| Crystal | Space group | System | Theory | Remark | Result | measured |
|---|---|---|---|---|---|---|
| MgSn4Se5 | R-3m | - | rMS-RPBEl | - | average DOS within approximately ±0.2 eV of the Fermi level 0.028 states/eV per atom | - |
| CuZnBr3 | C2/m | - | r2SCAN+rVV10 | - | E above hull 63 meV atom⁻¹; cohesive energy (E_coh) 2.74 eV per atom; theoretical density 4.64 g/cc | - |
| Zr4Ti3Co2 | C2/m | - | DFT (r2SCAN) | - | spectral width of the hyperbolic regime 0.00 eV; mean imaginary part of the interband dielectric function from 800 to 2500 nm 48 | - |
| cubic perovskite RbPdF3 | - | - | DFT (r2SCAN) | - | E above hull 0.0 meV atom⁻¹; cohesive energy (E_coh) 3.64 eV per atom; theoretical density 5.20 g/cc | density 5.16 g/cm³ (cubic perovskite, single crystal, pycnometry) |
| C15H15NO8 | P-1 | fluorine dopant on an oxygen site, 2i position, fractional coordinates 0.05, 0.11, 0.1 | r2SCAN+rVV10 with HSE06 band edges | - | number of singly occupied orbitals in the +1 charge state 0.00; number of singly occupied orbitals in the 0 charge state 1 | - |
| Mg3Sc4S8 | C2/m | - | DFT (r2SCAN) | - | λ at the reflectance dip 660 nm; reflectivity at the dip 8 % | - |
| AgScO2(0001) [R-3m] covered by SrMoO4(101) [I4_1/a] | - | - | r2SCAN+rVV10 | - | work of interfacial separation 1.28 J m-2; shortest distance across the interface 2.19 angstrom; interface dipole potential 0.119 eV | - |
| SbS | P-3m1 | sheared by +0.75% between the [11-20] and [0001] axes | rVV10 | - | lowest optical phonon frequency at Γ (imaginary shown as negative) 16.60 cm-1 | - |
| NaBaFe2F9 | P2_1/c | - | r2SCAN+U | - | elastic constant C44 19.6 GPa; elastic constant C55 15.9 GPa; elastic constant C66 24.8 GPa; elastic constant C15 1.7 GPa; elastic constant C25 -0.6 GPa; elastic constant C35 4.1 GPa | - |
| CuScZrS4 | Imma | - | r2SCAN+SOC | The undoped crystal's own electrons and holes change the coefficient by 10 μV/K or more up to 10¹⁹ per cm³ at 300 K, up to 10²⁰ at 600 K and up to 10²⁰ at 900 K, and the second set's often at heavier doping and lower temperature too. Those values, of which some even have their sign reversed, hang on the gap, and on giving electrons and holes the same relaxation time. r2SCAN usually makes a gap too narrow. HSE06 gives these bands a gap of 0.74 eV | intrinsic carrier concentration at 300 K 1.1e+18 cm⁻³; intrinsic carrier concentration at 600 K 9.8e+18 cm⁻³; intrinsic carrier concentration at 900 K 3e+19 cm⁻³ | - |
| Ba4Fe2S4I5 | I4/m | at 600 K | r2SCAN+rVV10 | - | frequency at 50% cumulative lattice thermal conductivity 38 cm-1; frequency at 90% cumulative lattice thermal conductivity 165 cm-1 | - |
| ZrGeSi | Cmcm | (0 1 0) surface | DFT (r2SCAN) | - | surface energy per unit area 1.3 J m-2 | - |
| CsNa2Pb2Br7 | I4/mmm | - | r2SCAN+rVV10 | - | calculated smallest direct gap 2.32 eV; bandgap calculated with spin–orbit coupling (SOC) 1.35 eV | - |
| YPd4Si | Cmmm | - | DFT (r2SCAN) | - | interband contribution to ε_2 at 3 eV 9.7; interband contribution to ε_2 at 5 eV 5.7 | - |
| Li4ScOsO6 | C2 | - | DFT (r2SCAN) | - | E above hull 5 meV atom⁻¹; cohesive energy (E_coh) 5.24 eV per atom; theoretical density 5.29 g/cc; E_form (SOC) -2.283 eV per atom | - |
| SiC(110) [F-43m]/BaAgSb(11-20) [P6_3/mmc] heterointerface | - | - | r2SCAN+rVV10 with HSE06 band edges | - | barrier height for holes going from SiC to BaAgSb -1.28 eV; barrier height for electrons going from BaAgSb to SiC 0.589 eV | - |
| Y2RuIr3Ge4 | P-4m2 | - | DFT (r2SCAN) | - | interband contribution to ε_2 at 0.5 eV 64; interband contribution to ε_2 at 0.75 eV 34; interband contribution to ε_2 at 1 eV 32; interband contribution to ε_2 at 1.25 eV 27; interband contribution to ε_2 at 1.5 eV 17; interband contribution to ε_2 at 2 eV 16 | - |
| alpha-GeSe | Pnma | - | DFT (r2SCAN) | - | cell volume per atom 25 Å³/atom | volume 22.91 Å³/atom (diffraction) |
| AlWO4 | C2/m | T = 300 K | r2SCAN+U | - | median velocity of phonons carrying heat along the best-conducting direction 3.4 km s⁻¹; median lifetime of heat-carrying phonons along the direction of highest thermal conductivity 15 ps | - |
| Mn2Sb2O7 | P3121 | - | r2SCAN+U | - | electron eff. mass (ab plane) 0.30 m0; electron effective mass along c 0.32 m0 | - |
| In2Pu2Br7 | Cmmm | - | hybrid DFT (HSE06) | - | calculated energy gap for one spin direction 3.43 eV | - |
| Hf2Zr2O | P4/mmm | - | DFT (r2SCAN) | - | interband contribution to ε_2 at 3 eV 13; interband contribution to ε_2 at 5 eV 8.0 | - |
| Gd2W4O15 | P-1 | - | DFT (r2SCAN) | - | shear modulus 34 GPa; Young's modulus (Y) 88 GPa | - |
| CdZn3Se4 | R3m | - | Stillinger-Weber (force field) | - | cell volume per atom 24 Å³/atom | - |